Task: estimate the r²SCAN result for Sn$_{2}$Rh$_{2}$Hf (No. 59).
Answer: states at the Fermi level 0.41 per eV per atom

Task: estimate the r2SCAN+rVV10 result for CdGdCsTe$_{3}$ (No. 63).
Answer: hole mass (along a) 0.24 m_e, hole mass (along c) 1.3 m_e and hole mass (along b) 2.3 m_e

Q: What does r2SCAN+rVV10 give for a neutral indium-site vacancy in epsilon-InSe (2h (1/3, 2/3, z) site with z = 0.42, under indium-rich conditions)?
A: The formation energy is 2.57 eV.

Task: estimate the RPA@PBEsol result for ZnFe$_{3}$ (No. 225) (remark: doubtful: it includes the strain energy of another functional's geometry).
Answer: formation energy 0.02 eV per atom

Q: What does r²SCAN give for Mg$_{5}$BaSb$_{4}$ (No. 164)?
A: The volume is 29.3 Å³ per atom.

Task: estimate the r²SCAN result for Cu$_{4}$CaSrGe$_{2}$ (No. 187).
Answer: colour CIELAB (L*) 75, colour CIELAB (a*) 6, colour CIELAB (b*) 8 and colour CIELAB (C*) 10

Task: estimate the r2SCAN+rVV10 result for CdHgRb$_{2}$Sb$_{2}$ (No. 187).
Answer: formation energy -0.47 eV per atom

Q: What does HISS+SOC give for BiInS3 (R3m) (on the lattice of BiInSe3)?
A: The calculated smallest direct gap is 1.693 eV.
Experiment gives BiInS3 (Pnma) a band gap of 1.3 eV (film, 500 nm, optical absorption).

Task: estimate the r2SCAN + spin-orbit coupling result for SnCs$_{4}$SiSe$_{6}$ (No. 8).
Answer: valence spin splitting 0.00 meV, valence spin splitting coefficient α 0.10 eV Å and conduction spin splitting 0.00 meV

Task: estimate the r2SCAN+rVV10 shifted to the HSE06 gap result for AgLa$_{2}$KS$_{4}$ (No. 63).
Answer: calculated onset above band gap 0.37 eV, onset of direct absorption at 10 per μm 3.57 eV, direct absorption at 589 nm 0.00 per μm and efficiency of an ideal solar cell 0.5 μm thick by direct absorption 7.0 %

Task: estimate the r²SCAN result for full-Heusler FeCo$_{2}$Ge.
Answer: formation energy -0.20 eV per atom
When it is measured, the formation enthalpy is -46.39 kJ/mol (powder, 298 K, high-temperature direct synthesis calorimetry).

Q: What does DFT-LDA give for 6R-TaS$_{2}$ (biaxially strained by -1.5% in the (0001) plane)?
A: The density of states within about 0.2 eV of the Fermi level is 0.549 states/eV per atom.